Formula; Symmetry; Case; Method; Remark; Cell volume per atom [Å3/atom]; experimental value
Sr3CaCuAgSb2; Pmm2; 1 + 1 superlattice; HSE06 hybrid DFT; -; 30.0; -
Ca2YMg5; I4/mmm; -; r2SCAN meta-GGA; -; 27.9; -
CuCoCr3Te6; P312; -; r2SCAN meta-GGA; -; 22.9; -
SrAu2GaSn; Imm2; -; r2SCAN meta-GGA; -; 23.2; -
SrMgIrGe2; I-4m2; -; r2SCAN meta-GGA; -; 20.2; -
ZrNbC2; P4/mmm; -; DFT-LDA; -; 11.6; -
K3IrF7; Cm; -; r2SCAN meta-GGA; -; 16.8; -
MgV4Se8; C2/m; -; r2SCAN meta-GGA; -; 21.2; -
Ta6Nb3Zn; P21/m; -; r2SCAN meta-GGA; -; 17.6; -
SrMn3(PO4)3; Imma; -; r²SCAN+U; -; 12.5; volume = 12.40 Å³/atom (296 K, diffraction)
V5Te2; I4/mmm; -; rVV10; -; 18.0; -
HfNb3CN2; Imm2; -; DFT (PBEsol); -; 12.3; -
Zr3GeSn2; P3m1; -; r2SCAN meta-GGA; -; 25.6; -
HfWO5; Amm2; -; MACE-MPA-0 (machine-learned potential); -; 14.7; -
ordered Hf0.5Ti0.5Te3; Pm; -; HSE06+D3(BJ); -; 25.8; -
Gd3Y5O12; P1; -; r2SCAN meta-GGA; -; 15.2; -
Cs2MgC2O6; R-3m; -; r2SCAN meta-GGA; doubtful: it relaxed to a cell whose proportions differ from the given one's by over 8%; 15.7; -
Zr4O4TeS3; I4mm; -; MACE-MPA-0+D3(BJ) (machine-learned potential); -; 16.2; -
ordered FrBr0.2Cl0.2I0.6; P-1; P1 order with 42% unlike pairs; DFT (PBEsol); -; 53.4; -
Sn2CuIn; P4/mmm; -; SCAN; -; 22.4; -
C5H12N2S; P21/c; at 1 GPa; r²SCAN+D4; -; 8.2; C5H12N2S (P21/c) at ambient pressure: volume = 9.82 Å³/atom (293 K, diffraction)
TiSiC2; R3m; at 4.5 GPa; r²SCAN-L; -; 11.4; -
WTaCo8Al2; P3m1; -; PET-OMat-S (machine-learned potential); -; 12.1; -
beta-molybdenum trioxide; P21/c; -; r²SCAN+U; -; 13.2; MoO3 (Pnma): volume = 12.69 Å³/atom (diffraction)